At the r2SCAN+rVV10 level, triclinic Nb9IrS20 (P-1) shows a mean Bader basin volume (Ir) of 15.3 Å³, a mean Bader basin volume (Nb) of 12.2 Å³ and a mean Bader basin volume (S) of 23.2 Å³. At the r2SCAN+rVV10 level, monoclinic AgBa6N2 (C2/m) shows a formation energy of -0.41 eV/atom. According to HSE06 + spin-orbit coupling, holes in the valence band of orthorhombic CsPO3 (Pnma) (remark: The holes are so heavy that they may hop rather than move in bands, which the calculation assumes) has a Seebeck coefficient at 600 K (doping 1e+18 per cm³) of 811 μV/K, a Seebeck coefficient at 600 K (doping 1e+19 per cm³) of 613 μV/K, a Seebeck coefficient at 600 K (doping 1e+20 per cm³) of 415 μV/K and a Seebeck coefficient at 600 K (doping 1e+21 per cm³) of 219 μV/K. At the r2SCAN+rVV10 level, monoclinic Cs3Sb2 (C2/c) shows a states at Fermi level with spin-orbit coupling of 0.69 per eV per atom. At the r2SCAN+rVV10 level, orthorhombic WSb2F (Pmmn) shows a formation energy of -0.54 eV/atom. According to r²SCAN, Ca2AlSi (Amm2) has a wavelength (dip in reflectance) of 500 nm and a reflectance (dip in reflectance) of 36 %. At the HSE level, monoclinic CaZn2Br6·6H2O (C2/m) shows a calculated least direct gap of 5.02 eV and a calculated band gap with spin-orbit coupling of 4.94 eV. At the r²SCAN level, hexagonal LaB3F12 (P6_3/m) shows a strongest infrared line of 913 cm-1, a strongest infrared line's intensity of 2685 km/mol, a total infrared intensity of 7882 km/mol and a highest polar longitudinal frequency of 1312 cm-1. According to HSE, spinel Ga2ZnO4 (temperature: 300) has a lattice thermal conductivity in its best direction at 300 K by the Boltzmann equation in HSE06 of 23.35 W/(m K), a mean lattice thermal conductivity with one isotope of each element at 300 K by the Boltzmann equation in HSE06 of 23.71 W/(m K), a share of the heat-carrying phonons' scattering that is by four-phonon collisions at 300 K by the Boltzmann equation in HSE06 of 4.1 %, a free path beyond which half of the heat is carried at 300 K by the Boltzmann equation in HSE06 of 182.0 nm, a lattice thermal conductivity along a at 300 K by the Boltzmann equation in HSE06 of 23.35 W/(m K) and a lattice thermal conductivity along b at 300 K by the Boltzmann equation in HSE06 of 23.35 W/(m K). When Ga2ZnO4 (Fd-3m) is measured, the thermal conductivity is 19.46 W/(m K) (polycrystal, 295 K). According to r²SCAN, tetragonal AlPd6Se2 (I4mm) has a mean Bader charge (Pd) of -0.24 e, a mean Bader charge (Al) of 1.79 e and a mean Bader charge (Se) of -0.18 e. At the full matrix elements in PBEsol, on HSE06's bands level, corundum-type In2O3 (R-3c) shows an electron mobility from full matrix elements of 490 cm²/(V s) and a hole mobility from full matrix elements of 4 cm²/(V s). At the r2SCAN with HSE06 band edges level, chromium replacing gallium (Cr_Ga) in rhombohedral AlGaO3 (R32) (remark: further charges may be stable) shows an emission width at 300 K (electron capture at charge +1) of 0.74 eV. According to HSE, SnNb2O6 (R3m) has an electronic permittivity of 5.10, a refractive index of 2.26, a birefringence of 0.006, a reflectance below the gap of 0.149 and an electronic polarisability of 17.2 Å³ per formula unit. At the r²SCAN level, a (0001)-oriented surface of trigonal Be3Si2 (P-3) shows a surface energy of 1.10 J/m2. At the r²SCAN level, tetragonal FeZrAs (I4/mmm) shows a formation energy of -0.81 eV/atom. At the r²SCAN level, Ca3Ga2Sn2 (Immm) shows a bulk modulus of 46 GPa. At the r²SCAN level, monoclinic Ru2Y5 (C2/c) shows a plasma frequency of 1.82 eV, a rms Fermi velocity of 2.06 ×10⁵ m/s, a resistivity times mean free path of 33.2 ×10⁻¹⁶ Ω m², a lowest plasma frequency of 1.57 eV, a highest plasma frequency of 1.98 eV and a resistivity times mean free path along best axis of 29.3 ×10⁻¹⁶ Ω m². At the r2SCAN+rVV10 level, tetragonal Bi10Ca11 (I4/mmm) shows a nearest neighbours (Ca–Bi) of 3.01 Å and a nearest neighbours (Bi–Bi) of 3.14 Å. According to HSE06+D3, orthorhombic CSe2 (Pbcn) (under an applied pressure of 3 GPa) has a calculated band gap of 2.10 eV. At the r2SCAN+rVV10 level, amorphous B48N44H8 at 2.924 g/cm³ (remark: a learned potential made the glass) shows a harmonic heat capacity (100 K) of 0.0967 J/(g K), a harmonic heat capacity (150 K) of 0.248 J/(g K), a harmonic heat capacity (200 K) of 0.435 J/(g K), a harmonic heat capacity (250 K) of 0.629 J/(g K), a harmonic heat capacity (300 K) of 0.816 J/(g K) and a harmonic heat capacity (400 K) of 1.13 J/(g K). According to r²SCAN, the (101) surface of TaNiB (Pnma) (no spin) has a surface energy of 3.63 J/m2. At the r2SCAN+rVV10 shifted to the HSE06 gap level, monoclinic PuSc2Cl6 (C2/m) shows a refractive index at long wavelengths of 2.85, an electronic permittivity of 8.10, a birefringence at long wavelengths of 1.204, a birefringence at 589 nm of 1.407 and an onset of direct absorption at 1 per μm of 0.69 eV. At the GGA-PBEsol level, W3Si2 (P4/mbm) (-1% biaxial strain in the (001) plane) shows an energy relative to the unstrained cell of 2.745 meV/atom and a mean in-plane stress, positive in tension of -3.339 GPa. According to r²SCAN, orthorhombic Sn4PtRhBa2 (Amm2) has a calculated band gap of 0.00 eV.